{"formula": "monoclinic Cs2KAs", "sg": "P21/m, monoclinic", "xc": "r²SCAN+rVV10", "density [g/cm^3]": 4.16, "energy relative to competing phases [meV/atom]": -3, "cohesive energy [eV/atom]": 1.86}
{"formula": "NaCrSe2", "sg": "R-3m", "case": "+3% biaxial strain in the (0001) plane", "xc": "MACE-MPA-0 (machine-learned potential)", "atomic volume [Å^3/atom]": 22.1, "experimental value": "unstrained NaCrSe2 (R-3m): volume 20.34 Å³/atom (4 K, diffraction)"}
{"formula": "cubic LuTi3H8", "sg": "Pm-3m, cubic", "xc": "GGA-PBEsol", "atomic volume [Å^3/atom]": 7.7}
{"formula": "tetragonal Cu2FeCrS4", "sg": "I-4, tetragonal", "xc": "r²SCAN", "formation enthalpy [eV/atom]": -0.55}
{"formula": "TiCoP", "sg": "Pnma", "xc": "GGA-PBE", "total magnetic moment per atom [Bohr magnetons per atom]": 0.00}
{"formula": "AlB2-type VB2", "sg": "P6/mmm, hexagonal", "xc": "r²SCAN", "ab-plane ρ × λ [10⁻¹⁶ Ω m²]": 7.960, "ρλ along the c-axis [10⁻¹⁶ Ω m²]": 6.104}
{"formula": "monoclinic RbBaGaBi2", "sg": "C2/m, monoclinic", "xc": "r²SCAN", "formation enthalpy [eV/atom]": -0.66}
{"formula": "tetragonal RbSrRuO4", "sg": "P4/nmm, tetragonal", "xc": "r²SCAN", "density [g/cm^3]": 5.47, "energy relative to competing phases [meV/atom]": -2, "cohesive energy [eV/atom]": 4.80}
{"formula": "orthorhombic Zr2SeS2", "sg": "Immm, orthorhombic", "xc": "r²SCAN", "optical transmission window width above the lowest-energy plasmon [eV]": 0.00, "width of the photon-energy range with indefinite permittivity [eV]": 0.22, "chroma C*": 19, "CIELAB L*": 54, "a*": 15, "b* component in CIE L*a*b* color space": -10}
{"formula": "half-Heusler YPtSb", "xc": "GGA-PBEsol", "softest optical mode frequency at q = 0 (negative if unstable) [1/cm]": 132.3, "mean κ_lat (T = 300 K) [W/mK]": 5.302, "average κL at room temperature (isotopically pure) [W/mK]": 5.324}
{"formula": "monoclinic Fr2ThI4Br2", "sg": "C2/m, monoclinic", "case": "no spin", "xc": "r²SCAN+rVV10", "atomic volume [Å^3/atom]": 45.1}
{"formula": "zinc-blende GaN", "xc": "GGA-PBEsol", "theoretical direct band gap [eV]": 1.497, "experimental value": "band gap 3.3 eV (zincblende, 0 K)"}
{"formula": "tetragonal ordered In0.5Ga0.25Al0.25Sb", "sg": "P-42m, tetragonal", "xc": "LDA", "atomic volume [Å^3/atom]": 30.5}
{"formula": "TaMoC2", "sg": "P-3m1", "case": "on the lattice of TaNbC2", "xc": "LDA", "density of states within about 0.2 eV of the Fermi energy [states/eV per atom]": 0.601, "average electron speed at the Fermi level [10⁵ m/s]": 3.456}
{"formula": "monoclinic Ta3Co2B3Te", "sg": "C2/m, monoclinic", "case": "wavelength: 633, thickness: 10", "xc": "r²SCAN+rVV10, for the best-conducting or the mean polarisation", "remark": "above a zero of ε1 at 0.76 eV that is too damped to count", "lowest plasmon energy (best-conducting or mean polarization) [eV]": 22.47}
{"formula": "tetragonal ordered Rb0.75Na0.25Ge", "sg": "P-4m2, tetragonal", "xc": "r²SCAN", "formation enthalpy [eV/atom]": -0.15}
{"formula": "Ba2PBr", "sg": "R-3m", "xc": "DD-r²SCANH with spin-orbit coupling", "theoretical electronic band gap [eV]": 2.38}
{"formula": "hexagonal LaCuPb", "sg": "P63/mmc, hexagonal", "xc": "r²SCAN", "shear modulus μ [GPa]": 40, "Young's modulus (Y) [GPa]": 100}
{"formula": "tetragonal K2VOF5", "sg": "I4mm, tetragonal", "xc": "r²SCAN", "formation enthalpy [eV/atom]": -3.05}
{"formula": "cubic Cr3Si", "sg": "Pm-3n, cubic", "case": "no spin", "xc": "r²SCAN", "bulk modulus B0 [GPa]": 269}
{"formula": "hexagonal LiSrP", "sg": "P63/mmc, hexagonal", "xc": "r²SCAN+rVV10, with polar phonons by Feynman's polaron", "effective mass of the large electron polaron [m0]": 0.589, "Fröhlich polaron mass for holes [m0]": 0.651}
{"formula": "zinc-blende GaSb", "sg": "F-43m", "xc": "PET-OMAD-S (machine-learned potential)", "G_Hill [GPa]": 26.31, "modulus of elasticity (Hill average) [GPa]": 66.75, "elastic stiffness coefficient c11 [GPa]": 71.02, "elastic stiffness coefficient c12 [GPa]": 36.56, "elastic stiffness coefficient c44 [GPa]": 34.95, "Poisson's ratio νH in the Hill approximation": 0.268, "experimental value": "shear modulus 34.2 GPa (isotropic average of measured elastic constants), Young's modulus 76 GPa (sphalerite), C11 88.34 GPa (single crystal, 300 K), C12 40.33 GPa (298 K, ultrasonic wave velocities), C44 43.3 GPa (single crystal, 298 K, adiabatic), Poisson's ratio 0.248 (isotropic average of measured elastic constants)"}
{"formula": "tetragonal Sr3ZrHf2O9", "sg": "P4/mmm, tetragonal", "case": "-1.5% biaxial strain in the (001) plane", "xc": "PBE0@PBE", "theoretical direct band gap [eV]": 6.414}
{"formula": "Li2Y2Co15", "sg": "C2/m", "xc": "r²SCAN", "formation enthalpy [eV/atom]": -0.03}
{"formula": "Ge3Si", "sg": "P3m1", "case": "-1.5% biaxial strain in the (0001) plane", "xc": "r²SCAN", "elastic strain energy [meV/atom]": 6.854, "mean in-plane normal stress in the tension-positive convention [GPa]": -3.263}
{"formula": "tetragonal BaMg2V2O8", "sg": "I41/acd, tetragonal", "xc": "r²SCAN", "formation enthalpy [eV/atom]": -2.96}
{"formula": "cubic ZnS", "case": "+1% biaxial strain in the (001) plane", "xc": "Stillinger-Weber (force field)", "atomic volume [Å^3/atom]": 19.9, "experimental value": "unstrained ZnS (F-43m): volume 20.51 Å³/atom (diffraction)"}
{"formula": "rhombohedral KSnF3", "sg": "R3c, rhombohedral", "xc": "r²SCAN", "electronic dielectric constant": 2.47, "min ω_opt(Γ) [1/cm]": 66, "top of the phonon spectrum at Γ with the LO–TO correction applied [1/cm]": 484, "average polar-mode frequency ⟨ω⟩ [1/cm]": 178}
{"formula": "MgAl7P7Te", "sg": "Pmc21", "xc": "DD-RSH-CAM with spin-orbit coupling", "theoretical bandgap difference (lowest direct − fundamental, DD-RSH-CAM) [eV]": 0.00}
{"formula": "orthorhombic BiSbSe3", "xc": "r²SCAN+rVV10", "atomic volume [Å^3/atom]": 28.0}
{"formula": "orthorhombic SiSe2", "sg": "Pna21, orthorhombic", "xc": "r²SCAN+rVV10", "hole effective mass in the heaviest direction [m0]": 2.67, "VB1–VB2 splitting at the VBM [eV]": 0.15, "minimum interband spacing to the next-higher band over near-edge electron states [eV]": 0.00, "minimum VB1–VB2 splitting over states near the VBM [eV]": 0.09}
{"formula": "α-quartz SiO2", "sg": "P3221, trigonal", "xc": "PW91", "theoretical direct band gap [eV]": 6.233, "experimental value": "SiO2 (P42/mnm): optical gap 8.75 eV (single crystal, 290 K, optical absorption threshold)"}